Lr
First ionization energy: 4.96 eV

Argon
First ionization energy: 15.76 eV